Calculated properties

With r2SCAN, we obtain for the calcium yttrium indium oxide Ca₂YInO [P4/mmm] a solar absorptance of an opaque sample of 56 %, a daylight transmission at 10 nm thickness of 29 %, a width of the hyperbolic frequency range of 0.00 eV and a ⟨ε2^inter⟩ (800–2500 nm) of 15.
Calculations on Cr₂Ti₃Sn(PO₄)₆ [P1] with r2SCAN+U yield a magnetic moment of 0.00 μB/atom.
With r2SCAN, we obtain for ytterbium monophosphide [Fm3̄m] a normalized volume derivative of the magnetic moment, (V/M)(dM/dV) of -0.22 and a modulus of hydrostatic compression of 74.2 GPa. When it is measured, the bulk modulus is 104 GPa (295 K, synchrotron powder X-ray diffraction under pressure).
With r2SCAN, we obtain for TmHg intermetallic [Pm3̄m] a 11 component of the elastic stiffness tensor in Voigt notation of 107 GPa, a 12 component of the elastic stiffness tensor in Voigt notation of 65.8 GPa and a 44 component of the elastic stiffness tensor in Voigt notation of 43.7 GPa.
Calculations on the N vacancy next to substitutional Si on the B site in c-boron nitride with HSE06 yield a double acceptor level (2-/1-) above Ev of 4.57 eV and a double acceptor level (2-/1-) below Ec of 1.23 eV.
Calculations on Sr2NiRh [R3m] with r2SCAN+rVV10 yield a number of electrons in occupied 3d states per Ni atom of 8.9, a band center ε_3d − EF of occupied Ni states of -1.50 eV, a number of electrons in occupied 4d states per Rh atom of 8.8 and a band center ε_4d − EF of occupied Rh states of -2.07 eV.
With r2SCAN + SOC, we obtain for HgGaSbTe [R3m] (remark: The undoped crystal's own electrons and holes change the coefficient by 10 μV/K or more up to 10¹⁸ per cm³ at 300 K, up to 10¹⁹ at 600 K and up to 10²⁰ at 900 K, and the second set's often at heavier doping and lower temperature too. Those values, of which some even have their sign reversed, hang on the gap, and on giving electrons and holes the same relaxation time. r2SCAN can close a real gap. HSE06 gives these bands a gap of 0.01 eV) a Seebeck coefficient along a at zero doping and T = 300 K of -58 μV K⁻¹, a Seebeck coefficient along a at zero doping and T = 600 K of -80 μV K⁻¹, a Seebeck coefficient along a at zero doping and T = 900 K of -108 μV K⁻¹, an intrinsic Scc(300 K) of -1 μV K⁻¹, an intrinsic Scc(600 K) of -8 μV K⁻¹ and an intrinsic Scc(900 K) of -46 μV K⁻¹.
Calculations on Mg2Cu2AgZn5 [P4/mbm] with r2SCAN yield a L* of 92, a CIELAB a* (+ red, − green) of -2, a CIELAB b* of 4 and a metric chroma C*ab of 4.